crystal  space group  measured  theory  result
magnesium mercury telluride (MgHg3Te4)  #215  -  r²SCAN+rVV10  elastic constant (C11) 51.7 GPa; elastic constant (C12) 36.8 GPa; elastic constant (C44) 19.2 GPa
rutile MgF2  P42/mnm  C11 140.8 GPa (single crystal, 300 K), C12 88 GPa (single crystal), C13 63.5 GPa (298 K, ultrasonic pulse superposition), C33 205.3 GPa (298 K, ultrasonic pulse superposition), C44 56.5 GPa (single crystal), C66 96 GPa (single crystal)  r²SCAN  elastic constant (C11) 144 GPa; elastic constant (C12) 95.2 GPa; elastic constant (C13) 65.2 GPa; elastic constant (C33) 208 GPa; elastic constant (C44) 56.6 GPa; elastic constant (C66) 102 GPa
BaAu2In5  C2/m  -  r²SCAN  elastic constant (C11) 83.6 GPa; elastic constant (C12) 41.5 GPa; elastic constant (C13) 45.1 GPa; elastic constant (C22) 109 GPa; elastic constant (C23) 39.1 GPa; elastic constant (C33) 63.4 GPa
strontium nickel phosphide (SrNi5P2)  #71  -  r²SCAN  elastic constant (C44) 32.1 GPa; elastic constant (C55) 69.9 GPa; elastic constant (C66) 71.1 GPa
CsSbH2Cl8  #2  -  r²SCAN+rVV10  elastic constant (C11) 21.1 GPa; elastic constant (C12) 5.0 GPa; elastic constant (C13) 4.8 GPa; elastic constant (C22) 19.0 GPa; elastic constant (C23) 9.5 GPa; elastic constant (C33) 25.3 GPa
intermetallic BaPd2In  #166  -  r²SCAN  elastic constant (C11) 106 GPa; elastic constant (C12) 55.6 GPa; elastic constant (C13) 26.5 GPa; elastic constant (C33) 69.2 GPa; elastic constant (C44) 14.0 GPa; elastic constant (C14) -0.2 GPa
gold bismuth antimonide (AuBiSb2)  #12  -  r²SCAN+rVV10  elastic constant (C46) -13.3 GPa
dilithium naphthalenedicarboxylate  #14  -  r²SCAN+rVV10  elastic constant (C11) 148 GPa; elastic constant (C12) 43.1 GPa; elastic constant (C13) 34.0 GPa; elastic constant (C22) 60.9 GPa; elastic constant (C23) 25.0 GPa; elastic constant (C33) 26.4 GPa
intermetallic ZnGa4Al5  #47  -  r²SCAN  elastic constant (C11) 108 GPa; elastic constant (C12) 60.9 GPa; elastic constant (C13) 66.8 GPa; elastic constant (C22) 99.2 GPa; elastic constant (C23) 65.0 GPa; elastic constant (C33) 91.7 GPa
intermetallic BaPdCuAl5  #44  -  r²SCAN  elastic constant (C11) 148 GPa; elastic constant (C12) 55.5 GPa; elastic constant (C13) 33.0 GPa; elastic constant (C22) 156 GPa; elastic constant (C23) 40.9 GPa; elastic constant (C33) 125 GPa
GeP4  P21/c  -  r²SCAN  elastic constant (C44) 32.9 GPa; elastic constant (C55) 18.8 GPa; elastic constant (C66) 39.4 GPa; elastic constant (C15) 3.1 GPa; elastic constant (C25) 6.6 GPa; elastic constant (C35) -10.8 GPa
rhodium pentafluoride  #15  -  r²SCAN+rVV10  elastic constant (C11) 42.2 GPa; elastic constant (C12) 11.1 GPa; elastic constant (C13) 20.0 GPa; elastic constant (C22) 36.8 GPa; elastic constant (C23) 10.1 GPa; elastic constant (C33) 115 GPa